Computed values

With DFT-r2SCAN, we obtain for ordered Sn0.25Si0.75 [P-4m2, tetragonal] (under biaxial strain of +0.75% in the (001) plane) an elastic strain energy of 1.176 meV/atom and an average in-plane normal stress (+ tensile, − compressive) of 1.058 GPa.
Calculations on Ca1 Sn1 Zn1 [P6_3mc, hexagonal] with DFT-r2SCAN yield a volume of 23.6 Å³/atom. Measurements on it find a volume of 23.86 Å³/atom (diffraction).
Calculations on zinc-blende ZnS [F-43m] with DFT-PBEsol yield a hole effective mass (harmonic mean over directions) of 0.355 mₑ, a Voigt–Reuss–Hill shear modulus of 34.55 GPa, a VRH-averaged elastic modulus E of 90.60 GPa, an elastic stiffness coefficient c11 of 107.9 GPa and an elastic stiffness coefficient c12 of 66.09 GPa. When ZnS (F-43m) is measured, the hole mass is 0.59 m_e (zincblende, 300 K), the shear modulus is 31.5 GPa (sphalerite, 298 K), the Young's modulus is 74.5 GPa (zinc blende), the C11 is 102 GPa (sphalerite, single crystal, 298 K) and the C12 is 62.7 GPa (zinc blende).
With DFT-r2SCAN, we obtain for B1 Hf1 Ru7 [Pmma, orthorhombic] a volume of 13.6 Å³/atom.
With DFT-PBE, we obtain for A-site-ordered BaNdMn2O6 a rigidity modulus of 96 GPa and an E-modulus of 242 GPa.
Calculations on Li3(SO4)Cl [P4/nmm] (element: Li, temperature: 600, vacancies: 2) with PET-MAD corrected by r²SCAN, by classical dynamics yield a log10 Li self-diffusivity (or upper limit) in MD simulations with a DFT-corrected force field at T = 600 K and 2% Li-site vacancy concentration of -5.79 cm²/s, a log₁₀ σ_Li (ionic, 600 K, 2% of Li sites vacant, value or upper limit) of -0.63 log₁₀ of S/cm and an Ea for Li diffusion (2% Li-site vacancies, DFT-corrected MLIP-MD) of 0.32 eV.
With DFT-r2SCAN, we obtain for cubic Laves phase TiBe2 a theoretical band gap of 0.00 eV. In experiments on it, the band gap is 0 eV (a metal, no gap).
With DFT-r2SCAN, we obtain for LaCo2B2N [I4/mmm] a density ρ of 7.34 g/cc, an energy above the lowest-energy combination of other phases of 73 meV/atom, an atomisation energy per atom of 5.78 eV/atom and a N(EF) of 0.19 per eV per atom.
Calculations on a crystal of ZnTe grown at anion share 0.1 and a temperature of 1000 °C, with phosphorus doping of 10^19 per cm³ with VASP (PBEsol with hybrid band edges) yield a log10 of the hole concentration in cm⁻³ of 18.97, a log10 of the compensating charge density in e/cm³ of 17.81, a solid solubility as log10(atoms/cm³) of 19.51 and a thermodynamic supersaturation of -0.246 eV.
With DFT-r2SCAN, we obtain for Ag1 Al1 Si1 Te4 [I-4, tetragonal] a density ρ of 5.11 g/cc, an energy above the lowest-energy combination of other phases of 41 meV/atom and an atomisation energy per atom of 3.14 eV/atom.
With DFT-r2SCAN, we obtain for Br3 Cd1 Tl1 [Pnma, orthorhombic] a density ρ of 6.04 g/cc, an energy above the lowest-energy combination of other phases of -12 meV/atom and an atomisation energy per atom of 2.48 eV/atom.
Calculations on Cl3 Mn1 Rb1 [Pm-3m, cubic] with r²SCAN+U+rVV10 yield a volume of 25.5 Å³/atom.
With DFT (LDA), we obtain for Al1 C2 Cd1 Zr4 [P-6m2, hexagonal] (under biaxial strain of -0.75% in the (0001) plane) a density of states within about 0.2 eV of the Fermi energy of 0.595 states/eV per atom.
With DFT-PBE, we obtain for B1 Sc3 Te1 [Pm-3m, cubic] a magnetic moment per atom of 0.00 μ_B/atom.
With DFT-r2SCAN, we obtain for Th3RhAl5 [P-62m] a formation energy per atom of -0.61 eV/atom.
With LAK, we obtain for löllingite (FeAs2) (under 5 GPa pressure) a volume of 15.1 Å³/atom. In the lab, FeAs2 (Pnnm) at ambient pressure shows a volume of 15.24 Å³/atom (diffraction).
Calculations on Cu1 In8 Zr2 [P4/mmm, tetragonal] (nonmagnetic calculation) with DFT-r2SCAN yield a rigidity modulus of 30 GPa and an E-modulus of 80 GPa.
With G0W0 with spin-orbit coupling, we obtain for Li3 O4 Ta1 [Pmn2_1, orthorhombic] a theoretical band gap of 7.98 eV. Experiment gives Li3 O4 Ta1 (alloy, Fm-3m) a band gap of 4.65 eV.
Calculations on Ag1 Li1 [P4/mmm, tetragonal] (superlattice with 3/3 periodicity) with DFT-PBEsol yield a volume of 16.7 Å³/atom. As measured, Ag1 Li1 (Pm-3m) has a volume of 15.90 Å³/atom (diffraction).
Calculations on AlPb [P4/mmm] with DFT-PBEsol (remark: doubtful: the cell and its end members may not have kept one structure) yield a mixing enthalpy (reference states: Pb and Al, both in space group Fm-3m) of 265.9 meV/atom.
With DFT-r2SCAN, we obtain for Mn3Se2S [Cmcm] a magnetic moment per atom of 0.00 μ_B/atom.
With HSE06+D3, we obtain for Cl1 In1 [Cmcm, orthorhombic] a volume of 28.1 Å³/atom. Experimentally, Cl1 In1 (P213) has a volume of 29.56 Å³/atom (diffraction).
Calculations on Ag2 F12 Zn3 Zr1 [P4/mmm, tetragonal] with DFT-r2SCAN yield a density ρ of 4.59 g/cc, an energy above the lowest-energy combination of other phases of 145 meV/atom, an atomisation energy per atom of 4.01 eV/atom and a N(EF) of 0.03 per eV per atom.
With vdW-DF-cx, we obtain for Ca1 Pb1 S2 [P4/mmm, tetragonal] a density ρ of 5.29 g/cc and an energy above the lowest-energy combination of other phases of 22 meV/atom.